{"formula": "tetragonal platinous sulfide", "case": "(001)-plane biaxial strain: -4.5%", "xc": "r²SCAN+rVV10", "strain energy Es [meV per atom]": 41.59, "average in-plane stress (tensile positive) [GPa]": -8.121}
{"formula": "ZnCNi3", "sg": "Pm-3m, No. 221", "xc": "PBEsol", "remark": "without LO-TO splitting", "highest phonon wavenumber at q = 0 (without LO–TO splitting) [cm⁻¹]": 644}
{"formula": "GaAl2AsSb2", "sg": "I-4m2", "xc": "PBEsol", "ΔHf [eV atom⁻¹]": -0.19}
{"formula": "AgCu2Ge", "sg": "Pm, No. 6", "case": "under uniaxial strain of -3% in the [010] direction", "xc": "RPBE", "calculated electronic band gap [eV]": 0.00}
{"formula": "LiVF6", "sg": "Fm-3m, No. 225", "xc": "PBE", "calculated electronic band gap [eV]": 3.02}
{"formula": "B2 cobalt monoaluminide", "sg": "Pm-3m, No. 221", "case": "(111)-plane biaxial strain: +1.5%", "xc": "BLYP", "volume per atom [A^3/atom]": 12.2}
{"formula": "Pb2BiCl", "sg": "P6_3/mmc, No. 194", "xc": "r²SCAN with spin-orbit coupling", "band gap calculated with r2SCAN including spin-orbit coupling [eV]": 0.00, "r2SCAN topological gap [eV]": 0.00}
{"formula": "B1 hafnium(IV) carbide", "xc": "PBEsol", "νH": 0.198, "speed of sound (longitudinal, polycrystalline) [km s⁻¹]": 6.292, "vt (polycrystal) [km s⁻¹]": 3.862, "θD from the mean sound velocity [K]": 551.1, "expt.": "Poisson's ratio = 0.18 (cubic), Debye temperature = 552 K (NaCl type, from elastic constants)"}
{"formula": "Ni2SO", "sg": "P4/mmm, No. 123", "xc": "PBEsol", "remark": "doubtful", "density of states within about 0.2 eV of the Fermi energy [states/eV per atom]": 0.825, "average vF [10⁵ m/s]": 4.646}
{"formula": "Rb2MnP2O7", "sg": "Cm, No. 8", "xc": "r²SCAN+U", "calculated electronic band gap [eV]": 3.71}
{"formula": "Li4Sc2P3Cl", "sg": "P-3m1", "xc": "r2SCAN", "magnetization M [μB/atom]": 0.00}
{"formula": "CaYScO4", "sg": "P4_122, No. 91", "xc": "r²SCAN+U", "volume per atom [A^3/atom]": 14.5}
{"formula": "SrGaSnH", "sg": "P3m1, No. 156", "xc": "r2SCAN", "volume per atom [A^3/atom]": 22.1, "expt.": "volume = 22.59 Å³/atom (diffraction)"}
{"formula": "BiNbO4", "sg": "Pnna", "xc": "HSE06, of the electrons alone, at long wavelengths", "Δn": 0.055, "optical refractive index": 2.251}
{"formula": "Be-doped GaAs (10^19.6 cm⁻³) grown at 900 °C with an anion share of 0.53", "xc": "HSE (33% exact exchange) with PBEsol spin-orbit shift", "acceptor level measured from the valence-band edge [eV]": 0.0205}
{"formula": "Ir3Si", "sg": "Pm-3m", "case": "on the lattice of Ni3Si", "xc": "PBE", "calculated electronic band gap [eV]": 0.00}